crystal & space group & case & method & volume [Å³/atom] & measured \\
\hline
AuCu$_{2}$AsSe$_{4}$ & I-42m, No. 121 & - & TM & 22 & - \\
Rb2GaAlSe4 & Fddd & - & r2SCAN+rVV10 & 31 & - \\
Hf10Ga6N & P-31m & - & r2SCAN & 18 & - \\
WSCl$_{4}$ & P-1, No. 2 & - & r2SCAN+U+rVV10 & 26 & volume 26.27 Å³/atom (diffraction) \\
TaMgSbO$_{6}$ & Pna2$_{1}$, No. 33 & - & r2SCAN+rVV10 & 11 & - \\
high-pressure clinoenstatite (MgSiO3) & C2/c & -0.75% biaxial strain in the (001) plane & MS1 & 10 & unstrained MgSiO3 (Pbca): volume 10.40 Å³/atom (diffraction) \\
CuMnSrAs$_{2}$ & I-4m2, No. 119 & - & r2SCAN & 21 & - \\
AuRhBa$_{2}$Ge & P4/nmm, No. 129 & - & r2SCAN & 31 & - \\
ZnCd$_{2}$S$_{2}$Te & P3m1, No. 156 & - & Stillinger-Weber (force field) & 26 & - \\
AuNi$_{2}$La$_{2}$ & Cmmm, No. 65 & - & r2SCAN & 21 & - \\
PdPrSi & P2$_{1}$/c, No. 14 & - & r2SCAN & 21 & - \\
VTa$_{2}$CN$_{2}$ & Pm, No. 6 & - & PBEsol & 11 & - \\
Y$_{3}$La$_{3}$PSb$_{5}$ & P1, No. 1 & - & PBEsol & 30 & - \\
BeCaPH & P3m1, No. 156 & - & HSEsol & 13 & - \\
rhombohedral Ce2CoRu3 & R-3m & - & r2SCAN & 17 & - \\
HgCsF$_{2}$ & P-4m2, No. 115 & - & HSEsol & 27 & - \\